DFT results

O3SY3 (R-3) by r2SCAN -> heat capacity Cv at 50 K 20.3 J/(mol K), heat capacity Cv at 100 K 65.1 J/(mol K), heat capacity Cv at 200 K 121.8 J/(mol K), heat capacity Cv at 298 K 146.3 J/(mol K), heat capacity Cv at 600 K 166.6 J/(mol K), heat capacity Cv at 1000 K 171.5 J/(mol K)
yttrium platinum oxide Y2Pt2O7 (Fd-3m) by r²SCAN, quasi-harmonic to first order, at constant pressure, with the electrons' part, if any -> heat capacity at constant pressure at room temperature (r2SCAN) 207 J/(mol K)
Ta-Rh-Pt compound Ta2Rh5Pt (Pbam) by r2SCAN -> distance to the convex hull 0.0 meV atom⁻¹, cohesive energy (E_coh) 6.79 eV atom⁻¹, N(EF) 0.55 per eV per atom, γ_bare 10.32 mJ/(mol K²), volumetric mass density 15.24 g/cc, energy of formation including the spin-orbit interaction -0.692 eV atom⁻¹
Y-Sc compound YSc (P-3m1) by r2SCAN -> distance to the convex hull 56 meV atom⁻¹, cohesive energy (E_coh) 4.02 eV atom⁻¹, N(EF) 0.79 per eV per atom, γ_bare 3.70 mJ/(mol K²), volumetric mass density 3.80 g/cc
copper tin antimonide CuSnSb (P3m1) by r²SCAN+rVV10 -> distance to the convex hull 115 meV atom⁻¹, cohesive energy (E_coh) 3.36 eV atom⁻¹, N(EF) 0.39 per eV per atom, γ_bare 2.76 mJ/(mol K²), volumetric mass density 7.44 g/cc, energy of formation including the spin-orbit interaction 0.107 eV atom⁻¹
thallium beryllium fluoride Tl2BeF4 (Pnma) by r2SCAN -> heat capacity Cv at 50 K 74.2 J/(mol K), heat capacity Cv at 100 K 102.2 J/(mol K), heat capacity Cv at 200 K 130.2 J/(mol K), heat capacity Cv at 298 K 146.3 J/(mol K), heat capacity Cv at 600 K 165.2 J/(mol K), heat capacity Cv at 1000 K 170.8 J/(mol K)
As3LiSi3 (C2/m), element: Li by r²SCAN+rVV10, harmonic -> first phonon band gap edge ratio from r2SCAN (upper/lower, 1 when there is no gap) 1.06, r2SCAN-calculated energy of zero-point motion 47.3 meV atom⁻¹, S_vib(298 K, r2SCAN) 186.9 J/(mol K), lithium phonon band centre ωav (r2SCAN) 256 cm⁻¹, r²SCAN average force constant of lithium 29 N/m, square root of the one-axis MSD of lithium atoms at 0 K calculated with the r²SCAN functional 0.1058 Å
Fe-Rh-Zn-Ga compound Fe2Rh4ZnGa (P4/mmm) by r2SCAN -> distance to the convex hull 0.0 meV atom⁻¹, cohesive energy (E_coh) 4.94 eV atom⁻¹, N(EF) 0.10 per eV per atom, γ_bare 1.92 mJ/(mol K²), volumetric mass density 10.27 g/cc
magnesite (CMgO3), 10 GPa by r2SCAN -> softest optical mode frequency at q = 0 (negative if unstable) 235.4 cm⁻¹, average linear thermal expansion coefficient at room temperature 6.790 ppm/°C, average Grüneisen parameter at room temperature 1.196, heat capacity Cp at room temperature 71.55 J/(mol K), absolute entropy at 298.15 K 56.00 J/(mol K) [experimental value: CMgO3 (R-3c) at ambient pressure: heat capacity 75.5 J/(mol K) (298.15 K, evaluated table of thermochemical data), standard entropy 65 J/(mol K) (298 K); CMgO3 (calcite, R-3c) at ambient pressure: linear thermal expansion coefficient 11 10⁻⁶/K (single value for anisotropic crystal); CMgO3 (magnesite, R-3c) at ambient pressure: Grüneisen parameter 1.4 (macroscopic thermodynamic value)]
Hg-Y compound HgY (Pm-3m) by PBEsol -> average linear thermal expansion coefficient at room temperature 13.19 ppm/°C, average Grüneisen parameter at room temperature 1.728, heat capacity Cp at room temperature 51.48 J/(mol K), absolute entropy at 298.15 K 101.28 J/(mol K)
yttrium hafnium antimonide Y5HfSb6 (C2/m) by r²SCAN+rVV10 -> distance to the convex hull 27 meV atom⁻¹, cohesive energy (E_coh) 5.02 eV atom⁻¹, N(EF) 0.21 per eV per atom, γ_bare 5.9 mJ/(mol K²), volumetric mass density 6.60 g/cc, energy of formation including the spin-orbit interaction -1.255 eV atom⁻¹
Am2Ge2O7 (Fd-3m) by r2SCAN -> heat capacity Cv at 50 K 33 J/(mol K), heat capacity Cv at 100 K 82 J/(mol K), heat capacity Cv at 200 K 167 J/(mol K), heat capacity Cv at 298 K 212 J/(mol K), heat capacity Cv at 600 K 256 J/(mol K), heat capacity Cv at 1000 K 267 J/(mol K)
VIrGa (P-62m), (10-10) surface, 18.6 Å film by PBEsol+DMFT (remark: doubtful: the result may owe much to the strain of another method's geometry) -> γ 7.236 mJ/(mol K²)
BGe6In8O28P (Cm) by r²SCAN, harmonic -> first phonon band gap edge ratio from r2SCAN (upper/lower, 1 when there is no gap) 1.03, r2SCAN-calculated energy of zero-point motion 75.6 meV atom⁻¹, S_vib(298 K, r2SCAN) 858 J/(mol K)
LaPd9Cu3 (C2/m) by r2SCAN -> distance to the convex hull 9 meV atom⁻¹, cohesive energy (E_coh) 4.36 eV atom⁻¹, N(EF) 0.70 per eV per atom, γ_bare 21.4 mJ/(mol K²), volumetric mass density 10.55 g/cc
Ga2AlNAs2 (Cm) by r2SCAN -> softest optical mode frequency at q = 0 (negative if unstable) 90.39 cm⁻¹, average linear thermal expansion coefficient at room temperature 6.585 ppm/°C, average Grüneisen parameter at room temperature 0.961, heat capacity Cp at room temperature 128.94 J/(mol K), absolute entropy at 298.15 K 154.44 J/(mol K)
Ti2C (R-3m) by PET-OMAD-S (machine-learned potential) -> softest optical mode frequency at q = 0 (negative if unstable) 261.1 cm⁻¹, average linear thermal expansion coefficient at room temperature 2.402 ppm/°C, average Grüneisen parameter at room temperature 0.374, heat capacity Cp at room temperature 56.34 J/(mol K), absolute entropy at 298.15 K 50.58 J/(mol K)
magnesium platinum arsenide Mg2Pt3As (R-3m) by r2SCAN -> distance to the convex hull 131 meV atom⁻¹, cohesive energy (E_coh) 4.54 eV atom⁻¹, N(EF) 0.32 per eV per atom, γ_bare 4.56 mJ/(mol K²), volumetric mass density 11.71 g/cc, energy of formation including the spin-orbit interaction -0.623 eV atom⁻¹
strontium calcium tin oxide SrCaSn2O6 (Pmc2_1) by r2SCAN -> heat capacity Cv at 50 K 29 J/(mol K), heat capacity Cv at 100 K 88 J/(mol K), heat capacity Cv at 200 K 163 J/(mol K), heat capacity Cv at 298 K 199 J/(mol K), heat capacity Cv at 600 K 234 J/(mol K), heat capacity Cv at 1000 K 244 J/(mol K)
zirconium cobalt silicide ZrCoSi (Pnma) by PBEsol+DMFT at 600 K with a fixed double counting -> spectral weight on magnetic ions normalised to the total at the poorer edge of the DMFT energy gap, assigned 0 if there is no gap or a broad band sets it 0.00 %, electronic heat capacity coefficient by DMFT 6.87 mJ/(mol K²)
Cu2GeNiTe4 (I-42m) by r²SCAN+rVV10 -> distance to the convex hull 75 meV atom⁻¹, cohesive energy (E_coh) 3.49 eV atom⁻¹, N(EF) 0.57 per eV per atom, γ_bare 10.64 mJ/(mol K²), volumetric mass density 6.29 g/cc, energy of formation including the spin-orbit interaction -0.082 eV atom⁻¹
Co3NiAl2 (Cm) by PBEsol+DMFT -> γ 41.766 mJ/(mol K²)
Zr-Nb-Al compound ZrNbAl6 (Cmmm) by PBEsol+DMFT -> γ 5.128 mJ/(mol K²)
B20 MnSi by r²SCAN, quasi-harmonic to first order, at constant pressure, with the electrons' part, if any -> heat capacity at constant pressure at room temperature (r2SCAN) 44.2 J/(mol K) [experimental value: heat capacity 10.99 cal/(mol K) (293 K)]